DFT results

crystal  symmetry  case  lab value  theory  remark  highest zone-center phonon [cm-1]
BCl  P4_2/nmc, #137  at 1.5 GPa  BCl (P42/nmc) at ambient pressure: highest zone-centre phonon = 1302 cm⁻¹ (Raman and infrared spectroscopy)  PET-OMat-S+D3(BJ) (machine-learned potential)  without LO-TO splitting  1396
ordered Zn0.5Cd0.5GeP1.5As0.5  P1, #1  -  -  MACE-MPA-0 (machine-learned potential)  without LO-TO splitting  338
BaAuInGe2  I4mm, #107  -  -  MACE-MPA-0 (machine-learned potential)  without LO-TO splitting  150
chalcopyrite ZnGeP2  -  -0.5% biaxial strain in the (110) plane  unstrained ZnGeP2 (I-42d): highest zone-centre phonon = 399 cm⁻¹ (optical phonon spectroscopy)  r²SCAN  without LO-TO splitting  398